Computed values

## Ti5Sn3O [P6_3/mcm, #193]
r2SCAN results
imaginary part of the dielectric constant due to interband transitions at 3 eV: 12
imaginary part of the dielectric constant due to interband transitions at 5 eV: 9.6

## Ag7Zn2Ga3 [P2/m, #10]
r2SCAN results
imaginary part of the dielectric constant due to interband transitions at 0.5 eV: 151
imaginary part of the dielectric constant due to interband transitions at 0.75 eV: 76
imaginary part of the dielectric constant due to interband transitions at 1 eV: 49
imaginary part of the dielectric constant due to interband transitions at 1.25 eV: 39
imaginary part of the dielectric constant due to interband transitions at 1.5 eV: 27
imaginary part of the dielectric constant due to interband transitions at 2 eV: 14

## Ag2HfO3 [P212121]
r2SCAN results
calculated minimum vertical gap between the valence and conduction bands: 1.69 eV

## Sn6GeF16 [C2/c, #15]
r²SCAN+rVV10 results
hole effective mass at 18° from the normal to the bc plane: 2.5 m_0
m_h at 18° to [001]: 5.2 m_0
m_h* along b: 9.1 m_0

## Hg6S5Se [P3m1, #156]
PBEsol results
bulk modulus B_0: 58 GPa

## Sr2Cu2Al [R-3m, #166]
r²SCAN+rVV10 results
d_NN(Cu–Al): 2.48 Å
d_NN(Sr–Cu): 2.97 Å

## monoclinic ZrO2 [P21/c], Ca on Zr's site next to Mg on Zr's site
HSE06 results
remark: the host may rearrange around Ca_Zr–Mg_Zr(0); the host may rearrange around Ca_Zr(0); the host may rearrange around Mg_Zr(+2)
association energy for Fermi level at the host's own trapped hole's level (energy cost of separating the pair): 0.31 eV

## RbLiHfS3 [Cmcm, #63], vacancy on the hafnium sublattice (V(Hf)), in the growth environment that most promotes this defect
r²SCAN with HSE06 band edges results
remark: further charges may be stable
charge-state -2 formation energy (E_F at the VB maximum): 5.25 eV
charge-state -4 formation energy (E_F at the VB maximum): 7.91 eV

## Ba3NiO4 [R-3c, #167], uniaxial ε_[11-20] = +2.4%, ε_⊥ = 0
r2SCAN results
maximum local spin moment: 1.380 μB
uniaxial stress (+ tensile, − compressive): 3.060 GPa

## Ba5InSi2 [I4/mcm, #140]
r2SCAN results
bulk modulus B_0: 23 GPa

## Bi2TeS2 [R3m], Bi vacancy, site 3a at 0 0 0.21
r²SCAN+rVV10 with HSE06 band edges results
remark: further charges may be stable
no-phonon line energy for electron trapping by the defect in charge state +3: 0.97 eV
classical NMP barrier (e⁻ capture, initial charge state +3): 0.00 eV

## rock-salt CaTe(210) surface, terminated by CaTe over CaTe, from the bulk band edges
r²SCAN+rVV10 results
surface electron affinity χ: 2.9 eV
observed: CaTe (Fm-3m): surface electron affinity = 3.53 eV (temperature dependence of conductivity and thermionic emission)

## MgBr2(0001) grown on ZnSe(111)A, lattice match 2
r²SCAN+rVV10 results
W_sep: 0.262 J m-2
smallest cross-interface atomic separation: 3.18 Å
interface dipole: -0.486 eV

## C11H17FN8O3 [P-1]
r²SCAN+rVV10 shifted to the HSE06 gap results
direct optical absorption onset E_onset at 1 μm⁻¹: 3.97 eV
calculated absorption onset energy minus bandgap: 0.04 eV
direct optical absorption onset E_onset at 10 μm⁻¹: 4.70 eV
direct absorption coefficient at 589 nm: 0.00 per μm
η_max of an ideal 0.5 μm thick solar cell (direct transitions only): 0.0 %

## Y2Zn7Ga [P-4m2, #115]
r2SCAN results
lightness in the CIE L*a*b* color space: 75
color coordinate a*: -1
yellowness (b*): 1
CIELAB chroma: 1

## Ba2LuCu3O6 [P4/mmm]
r2SCAN results
B/G: 2.23
longitudinal sound velocity: 4.93 km s⁻¹
sound velocity v_T (shear mode): 2.61 km s⁻¹
mean sound velocity v_m: 2.92 km s⁻¹
T_D: 357 K
κ_ph,min: 0.95 W/m·K